Within r2SCAN+D4, hexagonal Hf3Se2 [P63/mmc, hexagonal] is found to have a formation energy of -1.11 eV per atom.
Co5NiPt4 [Pmmm] was studied in r²SCAN, where its mean Bader charge (Co) equals 0.49 e, its mean Bader charge (Ni) equals 0.01 e and its mean Bader charge (Pt) equals -0.62 e.
Within r2SCAN+rVV10, amorphous Ge35Te34S31 (remark: a learned potential made the glass) is found to have a density of 4.322 g/cm³, a Young's modulus of 22.103 GPa, a mean coordination of 2.707, a mean bond length of 2.459 Å and a formation energy of -0.097 eV/atom.
orthorhombic CaCoOS [Cmc21, orthorhombic] was studied in GGA-PBEsol, where its volume equals 15.6 Å³ per atom.
A Se monovacancy (V_Se) in orthorhombic Cu2MgSiSe2S2 [Fmm2, orthorhombic] was studied in r2SCAN with HSE06 band edges, where its transition level above valence band (+2/0) equals 0.38 eV and its transition level below conduction band (+2/0) equals 2.03 eV.
orthorhombic Hg3MgSeTe3 [Pmm2, orthorhombic] was studied in PET-MAD-S 1.6+D3(BJ) (machine-learned potential), where its lowest optical phonon at the zone centre (negative if imaginary) equals 19.57 cm⁻¹.
Cl on O's site in Li4UO5 [I4/m] (site 8h at 0.09 0.71 0, in the growth that favours it most) was studied in r2SCAN with HSE06 band edges, where its formation energy with Fermi level at valence band top (charge +1) equals -0.82 eV and its formation energy with Fermi level at valence band top (charge 0) equals 1.77 eV.
tetragonal AgInSe2(110) covered by tetragonal CuGaTe2(110) was studied in r2SCAN+rVV10 with dielectric-dependent hybrid r2SCAN band edges (remark: not checked against measurements), where its valence offset (film less substrate) equals 0.88 eV and its conduction offset (film less substrate) equals 0.96 eV.
Within GGA-PBEsol, NaZn4As3 [R-3m] is found to have a volume of 19.9 Å³ per atom. Experiment gives it a volume of 20.61 Å³/atom (200 K, diffraction).
A Ga-on-S antisite (Ga_S) in orthorhombic CaGa2S4 (calcium thiogallate) [Fddd, orthorhombic] (32h position, fractional coordinates 0.0, 0.34, 0.5) was studied in HSE (remark: further charges may be stable), where its transition level above valence band (+3/+1) equals 1.31 eV, its transition level below conduction band (+3/+1) equals 2.64 eV, its transition level above valence band (+1/-1) equals 2.60 eV, its transition level below conduction band (+1/-1) equals 1.35 eV, its transition level above valence band (-1/-2) equals 3.04 eV and its transition level below conduction band (-1/-2) equals 0.91 eV.
Within r²SCAN, hexagonal Sc2SbBi [P63/mmc, hexagonal] (pressure: 1 GPa) is found to have a change in volume of -1.451 %.
Within r²SCAN, CsTlW2O8 [P-3m1] is found to have a mean Bader charge (Cs) of 0.92 e, a mean Bader charge (Tl) of 1.90 e, a mean Bader charge (W) of 2.95 e and a mean Bader charge (O) of -1.09 e.
Within r2SCAN+D3(BJ), trigonal HfPt2Se3Te3 [P3m1, trigonal] is found to have a volume of 24.5 Å³ per atom.
Within r2SCAN + SOC, rhombohedral Li2TiCl6 [R-3, rhombohedral] is found to have a valence spin splitting of 0.00 meV, a valence spin splitting coefficient α of 0.00 eV Å, a conduction spin splitting of 0.00 meV and a conduction spin splitting coefficient α of 0.00 eV Å.
Within r2SCAN with HSE06 band edges, the AuIn2/ZnO(10-10) metal-semiconductor junction (remark: this method failed its lab check) is found to have a hole barrier of 2.50 eV.
Rb8Fe2O7 [P21/c] was studied in r2SCAN+U (remark: without LO-TO splitting), where its highest zone-center phonon equals 641 cm⁻¹.
hexagonal Ba3GaN3 [P63/m, hexagonal] was studied in HSE, where its electronic permittivity equals 5.83, its refractive index equals 2.41, its birefringence equals 0.390, its reflectance below the gap equals 0.172 and its electronic polarisability equals 23.6 Å³ per formula unit.
Pd2Pt7 [P-31m] was studied in r²SCAN, where its site moments (Pd) equals 0.17 μB.
Within r2SCAN+U, orthorhombic Cs2CeCl5 [Pnma, orthorhombic] is found to have a formation energy of -2.54 eV per atom.
monoclinic Rh4GeAs3 [Pm, monoclinic] was studied in r²SCAN, where its formation energy equals -0.57 eV per atom.
Within r2SCAN+rVV10 with HSE06 band edges, NaCl-type HoN(100) covered by monoclinic Ag2SiS3(001) (remark: 4f levels left out) is found to have a valence offset (film less substrate) of -1.59 eV and a conduction offset (film less substrate) of 0.0883 eV.
Within r2SCAN+rVV10, monoclinic AgS4 [C2/m, monoclinic] is found to have a colour CIELAB (L*) of 55, a colour CIELAB (a*) of -6, a colour CIELAB (b*) of 4 and a colour CIELAB (C*) of 7.
Within r2SCAN+rVV10 with HSE06 band edges, a substitutional C impurity at the P site (C_P) in cubic ordered In0.875Al0.125P [F-43m, cubic] (16e position (0.88, 0.88, 0.88), grown under conditions most conducive to this defect) is found to have a formation energy with Fermi level at valence band top (charge 0) of 2.97 eV and a formation energy with Fermi level at valence band top (charge -1) of 3.03 eV.
Cm2PoS2 [P-3m1] was studied in r2SCAN+rVV10, where its energy above hull equals 0.0 meV/atom, its cohesive energy equals 5.32 eV/atom, its density equals 8.99 g/cm³, its net moment equals 0.00 μB per formula unit and its formation energy with spin-orbit coupling equals -1.878 eV/atom.
Within HSE06 fit to orders, Monte Carlo, orthorhombic Sr2Fe2O5 [Fmmm, orthorhombic] (remark: classical, and 636 K with the quantum factor) is found to have a Néel temperature by the fit to orders in HSE06 of 454 K. Experimentally, Sr2Fe2O5 (brownmillerite, Ima2) has a Néel temperature of 700 K (approximate).
Within r²SCAN, monoclinic Sr2ZrTaO6(11-1) surface [C2/m, monoclinic] (outermost layer O, subsurface ZrTaO2) is found to have a work function of 1.42 eV.
rhombohedral Pb2PoTe [R-3m, rhombohedral] (temperature: 300, bands: hse06, carriers: holes, doping: 19) was studied in strained cells' levels (r2SCAN, without spin-orbit coupling), where its holes' deformation potential equals 2.9 eV.
monoclinic In2Ga2NAs3 [Cm, monoclinic] was studied in r²SCAN, where its mean distance from Ga to its nearest neighbour equals 1.977 Å and its mean distance from In to its nearest neighbour equals 2.436 Å.
Sr3Pd4As4 [Pmmm] was studied in r²SCAN, where its states at the Fermi level per eV per atom of its element (Sr 4d) equals 0.21, its states at the Fermi level per eV per atom of its element (Pd 4d) equals 0.22, its states at the Fermi level per eV per atom of its element (As 4s) equals 0.022 and its states at the Fermi level per eV per atom of its element (As 4p) equals 0.39.
tetragonal Ag2ScBO4 [I-4, tetragonal] was studied in vdW-DF3-opt2, where its electron effective mass equals 0.49 electron masses.
SrRu2Zn2C [P4/mmm] was studied in r²SCAN, where its interband ε2 (3 eV) equals 12 and its interband ε2 (5 eV) equals 5.5.
Within r²SCAN, Hf2Mn3Al [P63/mmc] is found to have a states at the Fermi level per eV per atom of its element (Hf 5d) of 0.81, a states at the Fermi level per eV per atom of its element (Mn 3d) of 0.50 and a states at the Fermi level per eV per atom of its element (Al 3p) of 0.21.